La4RhSn8 (space group Pmm2, No. 25) by DFT (r2SCAN) => density of states at the Fermi level 0.51 per eV per atom
Ta3Be2 (space group P4/mbm, No. 127) by DFT (r2SCAN) => ħω_p 4.78 eV, rms Fermi velocity ⟨v_F²⟩^(1/2) 4.19 ×10⁵ m/s, product of electrical resistivity ρ and carrier mean free path λ 9.56 ×10⁻¹⁶ Ω m², smallest intraband plasma frequency 4.20 eV, maximum Drude plasma frequency 5.78 eV, ρλ product along the best axis 6.91 ×10⁻¹⁶ Ω m²
TiCoCuAl (space group F-43m, No. 216) by DFT (PBEsol) (remark: without LO-TO splitting) => highest Γ-point phonon frequency 322 cm⁻¹
ordered W0.375Mo0.625 (space group P4mm, No. 99), on the lattice of Ta3Mo5 by DFT-LDA => calculated electronic band gap 0.00 eV
Al2Ge2O7 (space group C2/c, No. 15), O self-interstitial by r²SCAN with HSE06 band edges => (1+/0) charge transition level above the VBM 2.41 eV, donor ionization energy (1+/0) 3.21 eV, acceptor ionization energy (0/1-) 2.67 eV, (0/1-) charge transition level below the CBM 2.96 eV
sphalerite-type CdTe, vacancy on the Te sublattice by hybrid DFT (HSE06) => total spin moment for q = +2 0 μB, total spin moment for q = 0 0 μB
C13H11Cl2N3O3 (space group P2_1, No. 4) by r²SCAN+rVV10 => electron effective mass for density of states calculations 8.4 m0, electron effective density of states (Nc) at 300 K 6.1e+20 per cm³, gap to the next-higher conduction band 0.00 eV, effective mass (holes) 5.5 m0, valence band DOS mass 7.8 m0, valence-band effective DOS at 300 K 5.5e+20 per cm³
Ba3In4O9(02-27) surface (space group R32, No. 155), terminated by BaIn2O3 (out of Ba3In4O7) over O, from the bulk band edges by DFT (r2SCAN) => surface electron affinity χ 2.62 eV
Mg2Hf3Pt3 (space group P6_3/mcm, No. 193) by DFT (r2SCAN) => CIELAB lightness L* 81, CIE 1976 a* coordinate -2, b* value 8, metric chroma C*_ab 8
YTlSSe (space group P-6m2, No. 187) by PET-MAD-S 1.6 (machine-learned potential) => isotropic shear modulus μ (Hill approximation) 24.54 GPa, Young's modulus (Voigt–Reuss–Hill average) 61.67 GPa, C11 81.56 GPa, C12 25.24 GPa, C13 23.93 GPa, C33 71.94 GPa
amorphous Ge40Te43S17 by r²SCAN+rVV10 (remark: a learned potential made the glass; this method failed its lab check; its conductivities tend to be low) => thermal conductivity (Allen-Feldman, 100 K) 0.137 W/(m K), thermal conductivity (Allen-Feldman, 150 K) 0.144 W/(m K), thermal conductivity (Allen-Feldman, 200 K) 0.147 W/(m K), thermal conductivity (Allen-Feldman, 250 K) 0.148 W/(m K), thermal conductivity (Allen-Feldman, 400 K) 0.150 W/(m K), thermal conductivity (Allen-Feldman, 500 K) 0.150 W/(m K)
Ca2PdPt4Ge3 (space group P-4m2, No. 115) by DFT (r2SCAN) => unscreened Drude plasma frequency ħω_p 3.66 eV, lowest bare plasma energy over all polarisations 2.95 eV, lowest bulk plasmon energy 14.63 eV, plasmonic quality factor −ε_1/ε_2 at 633 nm 0.33, α_s (opaque sample) 40 %, VLT (10 nm film) 32 %
Ga5O7(OH) (space group P63mc) by DFT (r2SCAN) => one-dimensional rms displacement of Ga atoms at 0 K 0.036 Å, one-dimensional rms displacement of O atoms at 0 K 0.051 Å, one-dimensional rms displacement of H atoms at 0 K 0.144 Å
PdTi2S4 (space group Fd-3m, No. 227) by DFT (r2SCAN) => volume-normalized absorption cross section of a small nanosphere in water (400–700 nm) 23 μm²/μm³, volume-normalized absorption cross section of a small nanosphere in water (700–1350 nm) 5.5 μm²/μm³
SrAl2O4 (space group P2_1, No. 4) by hybrid DFT (HSE06) => calculated min. direct gap 6.04 eV; vs experiment: optical gap = 6.5 eV (onset of fundamental absorption in VUV spectra)
Ta3Mo4Cr (space group P4/mmm) by DFT (r2SCAN) => interband ε_2 at 0.5 eV 60, interband ε_2 at 0.75 eV 34, interband ε_2 at 1 eV 33, interband ε_2 at 1.25 eV 34, interband ε_2 at 1.5 eV 34, interband ε_2 at 2 eV 26